First-principles data

Q: What does r2SCAN meta-GGA give for tetragonal NdCoSi3 [I4mm]?
A: The root-mean-square displacement of Nd along one axis at 298 K is 0.070 Å, the root-mean-square displacement of Co along one axis at 298 K is 0.063 Å and the root-mean-square displacement of Si along one axis at 298 K is 0.080 Å.

Q: What does r2SCAN+rVV10 give for hexagonal Zn(0001) on top of trigonal BaMg2As2(0001) (remark: this method failed a lab check: work of separation)?
A: The separation work is 1.02 J/m^2.

Q: What does r2SCAN meta-GGA give for orthorhombic HfTiZnN [Cmcm]?
A: The median-to-maximum ratio of the plasma frequencies along the three principal axes is 0.63, the fraction of incident solar radiation absorbed by a flat surface is 45 %, the daylight transmittance at a film thickness of 200 nm is 0.00 %, the −Re(ε)/Im(ε) at a wavelength of 555 nm is 0.03, the reflectivity R(λ = 555 nm) is 56 % and the 555 nm reflectivity contrast between light polarizations is 2 points.

Q: What does r2SCAN+rVV10 shifted to the HSE06 gap give for triclinic C13H12N4O7 [P-1]?
A: The direct absorption onset at α = 1 μm⁻¹ is 2.92 eV, the calculated absorption threshold measured from the band-gap energy is 0.07 eV, the direct absorption onset at α = 10 μm⁻¹ is 3.21 eV, the direct absorption coefficient at 589 nm is 0.00 per μm and the ideal solar cell efficiency for a 0.5 μm thick absorber with direct absorption only is 5.3 %.

Task: estimate the r2SCAN meta-GGA result for trigonal Zr2N [P-3m1].
Answer: electron count per formula unit in the interstitial region 0.19

Task: estimate the r2SCAN meta-GGA result for chalcopyrite MgSiN2 [I-42d] (remark: without LO-TO splitting).
Answer: ω_max(Γ) 887 cm⁻¹
In the lab, MgSiN2 (wurtzite-derived orthorhombic, Pna21) shows a highest zone-centre phonon of 1026 cm⁻¹ (powder, Raman).

Task: estimate the r2SCAN meta-GGA result for orthorhombic Zr2RuB6 [Pbam].
Answer: number of 4d electrons per zirconium atom in filled states 2.9, mean energy of the filled zirconium 4d states measured from the Fermi level -4.08 eV, number of 4d electrons per ruthenium atom in filled states 7.1, mean energy of the filled ruthenium 4d states measured from the Fermi level -3.87 eV, number of 2p electrons per boron atom in filled states 2.5 and mean energy of the filled boron 2p states measured from the Fermi level -5.39 eV

Q: What does r2SCAN meta-GGA give for tetragonal Cu4Au5Ga [P4/mmm]?
A: The DOS at EF is 0.29 per eV per atom.